{"formula": "Sc4Bi2PSe", "sg": "#10", "xc": "DFT-r2SCAN", "shear modulus [GPa]": 46.3, "Young modulus [GPa]": 116, "Poisson's coefficient ν": 0.25, "mass per unit volume [g/cc]": 6.37, "bulk modulus −V(∂P/∂V) [GPa]": 77.2, "universal anisotropy": 0.55}
{"formula": "CaRhF6", "sg": "#149", "xc": "DFT-r2SCAN", "closest Rh–F contact distance [Å]": 1.91, "closest Ca–F contact distance [Å]": 2.27}
{"formula": "Cu2ZrTeS2", "sg": "#12", "xc": "HSE06+SOC", "300 K undoped thermopower along the axis of third-highest σ [uV/K]": -854, "600 K undoped thermopower along the axis of third-highest σ [uV/K]": -560, "900 K undoped thermopower along the axis of third-highest σ [uV/K]": -418}
{"formula": "In0.978B0.022As", "sg": "#216", "case": "randomly mixed alloy", "xc": "r²SCAN+rVV10", "mean atomic volume [Å^3/atom]": 27.7}
{"formula": "Y3ScS6", "sg": "#11", "xc": "HSE06+SOC", "thermoelectric power of the undoped crystal at 900 K [uV/K]": -89}
{"formula": "SrAu2SnS4", "sg": "#23", "xc": "DFT-HSE06", "computed smallest valence-to-conduction band separation at the same k-point [eV]": 2.04, "computed band gap including spin-orbit coupling [eV]": 1.49, "computed minimum direct band gap with spin-orbit coupling [eV]": 1.99}
{"formula": "YbYCl6", "sg": "#5", "xc": "DFT-HSE06", "computed VBM–CBM gap [eV]": 3.55}
{"formula": "LiAlO2", "sg": "I-42d", "xc": "MACE-MPA-0 (machine-learned potential)", "mean atomic volume [Å^3/atom]": 10.5, "experimental value": "LiAlO2 (P41212): volume = 10.52 Å³/atom (diffraction)"}
{"formula": "Fr2KLuI6", "sg": "#225", "xc": "DFT (LDA)", "mean atomic volume [Å^3/atom]": 44.8}
{"formula": "Li4TaO5", "sg": "#87", "case": "(100) face, LiO-terminated, with TaO beneath", "xc": "DFT-r2SCAN", "E_vac − EF [eV]": 6.08}
{"formula": "C12H14O16Zn3", "sg": "P-1", "xc": "r²SCAN+rVV10", "ΔEf [eV/atom]": -0.92}
{"formula": "Fe5Al4", "sg": "#139", "xc": "r²SCAN, for the best-conducting or the mean polarisation", "remark": "above a zero of ε1 at 1.65 eV that is too damped to count", "first plasmon energy Ep (best-conducting or mean polarisation) [eV]": 18.51}
{"formula": "InAlSb2", "sg": "#160", "xc": "r²SCAN+rVV10", "K/G": 1.91, "speed of longitudinal sound waves [km s⁻¹]": 4.16, "sound velocity vT (shear mode) [km s⁻¹]": 2.31, "mean sound speed [km s⁻¹]": 2.57, "ΘD [K]": 241, "κL,min [W/(m K)]": 0.49}
{"formula": "NaMg4PAs2", "sg": "#123", "xc": "DFT-r2SCAN", "ΔEf [eV/atom]": -0.70}
{"formula": "CuIn3P2Te2", "sg": "#115", "case": "T = 300 K", "xc": "r²SCAN+rVV10", "third-order anharmonic force in classically sampled thermal configurations as a percent of the harmonic force": 19, "percentage share of four-phonon interactions in the scattering of heat-conducting phonons": 19, "coherences' conductivity κC as a percentage of total lattice thermal conductivity": 0.00}
{"formula": "triclinic HfZrO4(101) [baddeleyite (-101)] deposited on hexagonal BN(0001)", "xc": "r²SCAN+rVV10", "W_sep [J/m^2]": 0.445, "minimum atom–atom distance between film and substrate [Å]": 1.54, "interface dipole potential [eV]": -0.170}
{"formula": "Mg2Ga5", "sg": "#12", "xc": "DFT-r2SCAN", "single-crystal elastic constant C44 [GPa]": 20.8, "single-crystal elastic constant C55 [GPa]": 13.1, "single-crystal elastic constant C66 [GPa]": 15.7, "single-crystal elastic constant C15 [GPa]": 2.1, "single-crystal elastic constant C25 [GPa]": -3.3, "single-crystal elastic constant C35 [GPa]": 2.1}
{"formula": "gold(II) sulfate", "sg": "#15", "xc": "DFT-r2SCAN", "gold 5d occupation number per atom": 9.2, "band center ε_5d − E_VBM of occupied Au states [eV]": -2.88, "sulfur 3p occupation number per atom": 1.2, "band center ε_3p − E_VBM of occupied S states [eV]": -7.59, "oxygen 2p occupation number per atom": 4.8, "band center ε_2p − E_VBM of occupied O states [eV]": -4.51}
{"formula": "BaAl2(P2O7)2", "sg": "P-1", "xc": "DFT-r2SCAN", "compression modulus [GPa]": 70}
{"formula": "PdPtAl2", "sg": "#225", "xc": "DFT-r2SCAN", "ε2^inter(0.5 eV)": 37, "ε2^inter(0.75 eV)": 11, "ε2^inter(1 eV)": 4.4, "ε2^inter(1.25 eV)": 1.9, "ε2^inter(1.5 eV)": 0.97, "ε2^inter(2 eV)": 1.8}
{"formula": "Nb2Zn3Ga3", "sg": "#69", "case": "spin-orbit: if heavy", "xc": "DFT-r2SCAN", "lowest principal value of ρe-ph at room temperature from r2SCAN with any correction for spin-orbit interaction [μΩ-cm]": 12.08, "resistivity anisotropy ρ_max/ρ_min (r2SCAN, with any spin-orbit correction)": 1.09, "electrical resistivity due to phonon scattering at 77 K in the Ziman approximation, using r2SCAN with any correction for spin-orbit interaction [μΩ-cm]": 1.81, "phonon-limited TCR at room temperature (r2SCAN, including any SOC correction) [% per K]": 0.366, "Drude relaxation time at room temperature (r2SCAN, with any spin-orbit correction) [fs]": 14.8, "unscreened plasma frequency (r2SCAN, spin-orbit corrected where applicable) [eV]": 5.10}
{"formula": "In2GaAlAsP3", "sg": "Cm", "xc": "MACE-MPA-0+D3(BJ) (machine-learned potential)", "mean atomic volume [Å^3/atom]": 23.6}
{"formula": "MgCd2ZnS4", "sg": "#121", "case": "neutral point defect Va_Cd", "xc": "r²SCAN+rVV10", "net moment change per monovacancy (ΔM_vac) [μ_B]": 0.00}
{"formula": "CsTeSe3", "sg": "#14", "case": "point defect Cl_Se, at (0.35, 0.01, 0.71) on a 4e lattice site", "xc": "DFT-HSE06", "remark": "further charges may be stable", "(+1/−1) thermodynamic transition level above the valence band edge [eV]": 0.38, "(+1/−1) thermodynamic transition level below the conduction band edge [eV]": 0.92}